{"formula": "orthorhombic calcium metastannate", "sg": "Pnma", "xc": "GW (G0W0@r2SCAN)", "calculated energy gap [eV]": 4.78, "observed": "optical gap 4.44 eV (at an unstated temperature)"}
{"formula": "monoclinic Mn7Si3O14", "sg": "P21", "xc": "r2SCAN+U shifted to the HSE06 gap", "refractive index n (λ → ∞)": 1.93, "high-frequency dielectric constant": 3.72, "refractive index at 589 nm": 2.08, "birefringence Δn at long wavelengths": 0.047, "birefringence value (Δn) at λ = 589 nm": 0.121, "optical absorption edge at 1 μm⁻¹ (direct transitions only) [eV]": 2.35}
{"formula": "GaSnO2F", "sg": "P4mm", "xc": "r²SCAN", "E_hull [meV/atom]": 85, "cohesive energy of the solid [eV atom⁻¹]": 4.49, "ρ [g cm⁻³]": 5.79, "DFT+SOC formation energy [eV atom⁻¹]": -1.956}
{"formula": "cubic HfNi4Ag", "sg": "F-43m", "xc": "mBEEF", "remark": "doubtful: it includes the strain energy of another functional's geometry", "E_form [eV atom⁻¹]": -0.34}
{"formula": "tetragonal MgCdSi2P4", "sg": "I-4", "case": "(001) plane strained biaxially by -1.2%", "xc": "LDA", "energy difference ΔE with respect to the unstrained lattice [meV/atom]": 1.799, "average in-plane stress (tensile positive) [GPa]": -1.198}
{"formula": "rhombohedral Sc4Rh2Pd", "sg": "R-3m", "case": "(10-11) surface, Sc termination above Rh, Sc and Pd", "xc": "r²SCAN", "work function [eV]": 2.99}
{"formula": "tetragonal strontium chromite", "sg": "P4/mbm", "xc": "HSE06", "calculated energy gap [eV]": 2.10}
{"formula": "rhombohedral Mg3Hf2", "sg": "R-3m", "xc": "r²SCAN", "ratio of absorption cross-section to particle volume for a small sphere suspended in water at wavelengths of 400 to 700 nm [μm²/μm³]": 15, "ratio of absorption cross-section to particle volume for a small sphere suspended in water at wavelengths of 700 to 1350 nm [μm²/μm³]": 2.8}
{"formula": "KZn2(BO3)Br2", "sg": "R32", "xc": "r²SCAN", "no": 1.587, "refractive index for light polarized along the c axis": 1.624}
{"formula": "rhombohedral lutetium carbodiimide", "sg": "R-3c", "case": "n-type conduction", "xc": "HSE06 + SOC", "(S²σ/τ)_max at T = 300 K [×10¹⁰ W/(m K² s)]": 19, "(S²σ/τ)_max at T = 600 K [×10¹⁰ W/(m K² s)]": 25, "(S²σ/τ)_max at T = 900 K [×10¹⁰ W/(m K² s)]": 29}
{"formula": "MnIr3", "sg": "P63/mmc", "xc": "r²SCAN", "mean net atomic charge of Mn from Bader analysis [e]": 0.99, "mean net atomic charge of Ir from Bader analysis [e]": -0.33}
{"formula": "trigonal LaGdGeN2O2", "sg": "P3m1", "xc": "B3PW91", "largest local magnetic moment (spin contribution) [μ_B]": 6.836}